In2Ir (C2/m) (+1.5% equibiaxial strain in (001)) was studied in PBEsol, where its volume equals 20.1 Å³ per atom. Within MACE-MPA-0 (machine-learned potential), Cu2HgSeSnTe3 (Cm) is found to have a volume of 29.8 Å³ per atom. O13Si4V4 (P-1) was studied in r2SCAN+U, where its volume equals 11.2 Å³ per atom. Within r²SCAN, Ti2TaRu (Ama2) is found to have a volume of 16.1 Å³ per atom. Within r²SCAN, CoPdPt4 (P4/mmm) is found to have a volume of 14.6 Å³ per atom. Within r²SCAN, AlCaCu2 (R-3m) is found to have a volume of 19.3 Å³ per atom. InPt (Pm-3m) was studied in r²SCAN, where its volume equals 17.7 Å³ per atom. Within HSE06, MoPt4 (I4/m) is found to have a volume of 15.0 Å³ per atom. Within r²SCAN, BaY2Ge3O10 (P21/m) is found to have a volume of 14.6 Å³ per atom. Within r²SCAN, RhPd5Au6 (Immm) is found to have a volume of 16.1 Å³ per atom. Within r2SCAN+D3(BJ), C5H6N2O5 (P-1) (+1.2% equibiaxial strain in (001)) is found to have a volume of 9.1 Å³ per atom. In the lab, unstrained C5H6N2O5 (P-1) shows a volume of 9.51 Å³/atom (298 K, diffraction). Within rigid-ion Morse (force field), O6Si2Sn (C2) is found to have a volume of 14.8 Å³ per atom. O5SZn2 (C2/m) was studied in r²SCAN, where its volume equals 12.4 Å³ per atom. Within r2SCAN+rVV10, Cs2GeOS2 (C2/m) is found to have a volume of 30.5 Å³ per atom. Y4GaAlN6 (C2/m) was studied in HSE06, where its volume equals 12.8 Å³ per atom. Within r²SCAN, Ba2Cu3HoO6 (P4/mmm) is found to have a volume of 14.6 Å³ per atom. Within r²SCAN, Al3Ca3NiSi2 (P-62m) is found to have a volume of 19.5 Å³ per atom. Within r²SCAN, BaTiH4 (R-3m) is found to have a volume of 11.8 Å³ per atom. Within r²SCAN, B5K3O10Zn (P21/c) is found to have a volume of 13.3 Å³ per atom. AgPdSc2 (P4/mmm) was studied in r²SCAN, where its volume equals 18.9 Å³ per atom. Within r²SCAN, Zr8C3Sb2N3 (P-3m1) is found to have a volume of 15.0 Å³ per atom. NbCoCuGa (F-43m) was studied in r²SCAN, where its volume equals 13.3 Å³ per atom. Within r2SCAN+rVV10, PdCu4Sb (F-43m) (at 12 GPa) is found to have a volume of 12.7 Å³ per atom. Pb2SeS (P4/mmm) (1 + 1 superlattice) was studied in PBEsol, where its volume equals 27.1 Å³ per atom.